What is the first electron affinity of hydrogen (H)? It is 73 kJ/mol. The first electron affinity of helium (He) is not positive, as its atom forms no stable anion.